Calculated properties

We ran G0W0 and the Bethe-Salpeter equation, for the lowest exciton, which may be dark or indirect on ilmenite sodium bismuthate (R$\bar{3}$) (r²SCAN-relaxed geometry) (remark: estimated for the indirect exciton, with the direct one at 2.74 eV) and found that its computed optical gap is 2.58 eV. Experimentally, it has an optical gap of 2.6 eV (at an unstated temperature).
When Sr3Fe3NbSi2O14 (P321) is calculated with r2SCAN+U, the bulk modulus is 96 GPa.
We ran r2SCAN0 on AlBP$_2$ (P$\bar{4}$m2) (under uniaxial strain of -1.5% in the [110] direction, other dimensions fixed) and found that its computed band gap is 2.02 eV.
When Ca$_2$La$_3$N$_4$ (C2/m) is calculated with DFT-LDA, the shear modulus is 50 GPa and the Young's modulus is 126 GPa.
We ran DFT (r2SCAN) on K$_2$SiTe$_3$O$_{12}$ (R$\bar{3}$m) and found that its r2SCAN gap without the coupling is 1.82 eV.
When hole carriers in SrAg$_2$SiSe$_4$ (I222) is calculated with r2SCAN+SOC (remark: The undoped crystal's own electrons and holes change the coefficient by 10 μV/K or more up to 10¹⁸ per cm³ at 900 K, and the second set's often at heavier doping and lower temperature too. Those values hang on the gap, and on giving electrons and holes the same relaxation time. r2SCAN usually makes a gap too narrow. HSE06 gives these bands a gap of 0.97 eV), the highest power factor over relaxation time (300 K) is 2.7 ×10¹⁰ W/(m K² s), the highest power factor over relaxation time (600 K) is 7.3 ×10¹⁰ W/(m K² s) and the highest power factor over relaxation time (900 K) is 13 ×10¹⁰ W/(m K² s).
We ran DFT (r2SCAN) on CaSbO$_2$Cl (Cmcm) and found that its energy above hull is 11 meV/atom, its cohesive energy is 4.60 eV/atom, its density is 4.42 g/cm³ and its formation energy with spin-orbit coupling is -2.268 eV/atom.
We ran r2SCAN+rVV10 on NbMoSeTe$_3$ (P3m1) (biaxial ε$_∥$ = +1.5%, (0001) plane) and found that its lowest optical phonon at the zone centre (negative if imaginary) is 21.55 cm⁻¹.
When an ultrathin sheet of VPtSSe$_3$ (Cm) (1-layer-thick film) is calculated with HSE12s, the magnetic moment is 0.17 μB per atom.
We ran r2SCAN+rVV10 with HSE06 band edges on Al replacing Zn (Al$_{\mathrm{Zn}}$) in hexagonal zinc telluride (P6$_3$mc) and found that its zero phonon line (hole capture at charge -1) is 1.79 eV, its relaxation energy (hole capture at charge -1) is 0.53 eV, its emission peak if radiative (hole capture at charge -1) is 1.26 eV and its emission width at 300 K (hole capture at charge -1) is 0.39 eV.
When Ba3Ag4Al4 (I-43m) is calculated with DFT (r2SCAN), the computed band gap is 0.00 eV.
When Sn replacing Ni (Sn$_{\mathrm{Ni}}$) in ilmenite nickel(II) titanate (x_Sn = 25%) is calculated with HISS (remark: not the ground state), the computed widest gap near the Fermi level is 2.877 eV, the computed gap between filled and empty levels is 2.877 eV, the net spin moment of the cell is 6 μB and the largest spin moment on one atom is 1.781 μB.
We ran DFT (r2SCAN) on CrCo5As (P4/mmm) and found that its volume is 12.0 Å³ per atom.
We ran hybrid DFT (HSE06) on a vacancy on the W sublattice (V$_{\mathrm{W}}$) in WMoSe$_4$ (P$\bar{6}$m2) (remark: further charges may be stable) and found that its transition level above valence band (0/-1) is 0.59 eV, its transition level below conduction band (0/-1) is 0.83 eV, its transition level above valence band (-1/-2) is 1.22 eV and its transition level below conduction band (-1/-2) is 0.20 eV.
When Al-Ta-Hf-O glass (cation ratio Al:Ta:Hf = 44:39:17) is calculated with r2SCAN+rVV10 (remark: a learned potential made the glass), the harmonic heat capacity (100 K) is 0.136 J/(g K), the harmonic heat capacity (150 K) is 0.211 J/(g K), the harmonic heat capacity (200 K) is 0.273 J/(g K), the harmonic heat capacity (250 K) is 0.323 J/(g K), the harmonic heat capacity (300 K) is 0.361 J/(g K) and the harmonic heat capacity (400 K) is 0.412 J/(g K).
When C$_{12}$H$_2$AgBr$_2$N$_4$ (P$\bar{1}$) is calculated with r2SCAN+rVV10 shifted to the HSE06 gap, the computed onset above band gap is 0.10 eV, the onset of direct absorption at 10 per μm is 0.69 eV and the efficiency of an ideal solar cell 0.5 μm thick by direct absorption is 14.4 %.